Computed values

With r2SCAN meta-GGA, we obtain for Y2HfIr4Si3 (space group P-4m2) a colour parameter L* of 72, an a* coordinate in CIELAB color space of 1, a CIE 1976 b* coordinate of 0.00 and a CIELAB chroma of 1.
With r2SCAN meta-GGA, we obtain for LaVN3 (space group P1) an atomic volume of 12.9 A^3/atom.
Calculations on RbIrHCl6 (space group Pm) with r2SCAN+rVV10 yield a me* along [101] of 3.0 m₀, an effective electron mass in the b direction of 3.2 m₀ and a me* along [10−1] of 34 m₀.
With r2SCAN meta-GGA, we obtain for YCuAl (space group Pnma) a reflectivity at 450 nm of 43 %, a reflectivity at 550 nm of 52 %, a reflectivity at 633 nm of 59 % and a reflectivity at 650 nm of 60 %.
With r2SCAN meta-GGA, we obtain for Sc4Pd2CuZn (space group R-3m) a width of the hyperbolic region of 0.00 eV and a mean interband ε″ (800–2500 nm) of 18.
With r2SCAN+U, we obtain for ZnCoF6 (space group R-3) (at 600 K) a median phonon mean free path for heat conduction of 8.7 nm, a median group velocity vg of the heat carriers of 3.2 km s⁻¹ and a median lifetime of heat-carrying phonons of 2.9 ps.
With r2SCAN with HSE06's shift, we obtain for amorphous GeAsS (atomic ratio Ge:As:S = 38:32:30) (remark: a learned potential made the glass; this method failed a lab check: Tauc gap, between like materials) a calculated Tauc-plot optical bandgap of 0.640 eV.
Calculations on a (110) slab of vasilite (Pd16S7) (terminated by a half-occupied layer of Pd over S and, on the other side, terminated by a half-occupied layer of Pd over Pd) with r2SCAN meta-GGA yield an average surface energy of 1.07 J m-2 and a mean direction-averaged surface stress (tensile positive) of 1.2 N/m.
With r2SCAN meta-GGA, we obtain for ScAlPAs (space group P3m1) a lowest q = 0 optical phonon frequency ν_opt (minus sign if imaginary) of 36.96 cm^-1, a mean high-frequency relative permittivity of 8.203 and a long-wavelength index of refraction (isotropic average) of 2.864.
With HSE06 hybrid DFT, we obtain for Zr(La) in CaFe2O4-type BaLa2O4 (crystallographic site 4c, frac. coords. [0.07, 0.25, 0.89]) a transition level ε(1+/0) measured from the VBM of 4.53 eV and a transition level ε(1+/0) measured down from the CBM of 0.01 eV.
With r2SCAN+D3, we obtain for amorphous As27Ga10Ge6S32.5Se24.5 (remark: a learned potential made the glass) a calculated electronic band gap ignoring tail states of 1.843 eV.
With r2SCAN meta-GGA, we obtain for Sc4RhGa2Al (space group R-3m) an interband ε2 at 3 eV of 16 and an interband ε2 at 5 eV of 8.9.
With r2SCAN meta-GGA, we obtain for CaLaSi3 (space group Cmcm) a N_3d(EF) of Ca in states/(eV·Ca atom) of 0.43, a N_5d(EF) of La in states/(eV·La atom) of 0.46, a N_4f(EF) of La in states/(eV·La atom) of 0.17 and a N_3p(EF) of Si in states/(eV·Si atom) of 0.24.
With r2SCAN meta-GGA, we obtain for SrAuIn3 (space group I4mm) a λep of 0.44, a share of the total EPC constant due to the three lowest-frequency phonon branches of 39 %, a SC transition temperature (Tc) of 0.29 K, an anisotropic superconducting transition temperature of 0.30 K, a Tc^McMillan of 0.35 K and a Tc (Allen-Dynes) of 0.35 K.
Calculations on MgSiSbAs (space group I2_12_12_1) with r2SCAN meta-GGA yield a formation enthalpy of -0.24 eV atom⁻¹.
As measured, unstrained HgTe (F-43m) has a volume of 33.50 Å³/atom (diffraction). Calculations on zinc-blende mercury(II) telluride (+2.4% isotropic strain within the (001) plane) with SOGGA yield an atomic volume of 34.5 A^3/atom.